Simulation summary

When cubic perovskite sodium zinc fluoride is calculated with PBE, the lowest optical phonon at the zone centre (negative if imaginary) is -86.38 cm⁻¹, the mean electronic relative permittivity is 2.250, the long-wavelength refractive index (mean over directions) is 1.500 and the birefringence (extraordinary less ordinary index) is 0.000. Experiment gives NaZnF3 (Pnma) a refractive index of 1.44 (powder, at 589 nm, grain immersion in white light). We ran r2SCAN on RbMnO₂ (Pnma) and found that its volume is 18 Å³/atom. When Ge₄Te₂SeS (Cm) is calculated with rev-vdW-DF2, the volume is 25 Å³/atom. We ran r2SCAN on IrAu₃Zn₄ (Pmm2) and found that its volume is 15 Å³/atom.